compound & method & conventional cell volume [Å³] \\
\hline
CoGa2O4 (spinel, Fd-3m, Z = 8, quenched from 1273 K, X-ray diffraction) & experiment & 576.2 \\
NiP2 (C2/c, 12 atoms per cell, diffraction) & experiment & 175.1 \\
Nd2Re3Si5 (P4/mnc, Z = 4, diffraction) & experiment & 683.9 \\
AuGa2 (fluorite, Fm-3m, 12 atoms per cell, 298 K) & experiment & 224.8 \\
K2MnH2OF5 (P21/m, Z = 2, diffraction) & experiment & 297.3 \\
TlIO3 (R3m, hexagonal axes, Z = 3, 298 K, X-ray powder diffraction) & experiment & 276.2 \\
YFe2Si2 (I4/mmm, 10 atoms per cell, powder X-ray diffraction) & experiment & 153.1 \\
BaC4O6N8H10 (P-1, 58 atoms per cell, 153 K, diffraction) & experiment & 592.8 \\
Au3SrGe (P4/nmm superstructure of CeMg2Si2 type, P4/nmm, 10 atoms per cell, 298 K) & experiment & 216.1 \\
ErPd3S4 (NaPt3O4 type, Pm-3n, 16 atoms per cell, powder diffraction) & experiment & 290.6 \\
ScPd2Ga (Fm-3m, Z = 4, polycrystal, Guinier powder XRD) & experiment & 253.8 \\
CuHgSI (Pna21, 16 atoms per cell, diffraction) & experiment & 417.8 \\
Mo2Ga2C (P63/mmc, Z = 2) & experiment & 144 \\
ZrRe2 (C14, P63/mmc, 12 atoms per cell) & experiment & 206.3 \\
SrAgBi (P63/mmc, 6 atoms per cell) & experiment & 174.6 \\
GdH2 (fluorite type, Fm-3m, 12 atoms per cell) & experiment & 148.6 \\